DFT results

At the DSH level, a neutral Se interstitial in Cd3Zn3S4Se2 [P1] (36-atom cell) shows a calculated widest gap near the Fermi level of 2.501 eV and a calculated gap between filled and empty levels of 2.501 eV.

At the DD-r²SCANH level, GdBi2O4Cl [P4/mmm, #123] (with -3% equibiaxial strain applied parallel to (001)) shows a calculated widest gap near the Fermi level of 3.181 eV, a calculated gap between filled and empty levels of 3.181 eV and a largest spin moment on one atom of 6.902 μB. As measured, unstrained GdBi2O4Cl (P4/mmm) has a band gap of 2.34 eV (powder, diffuse reflectance).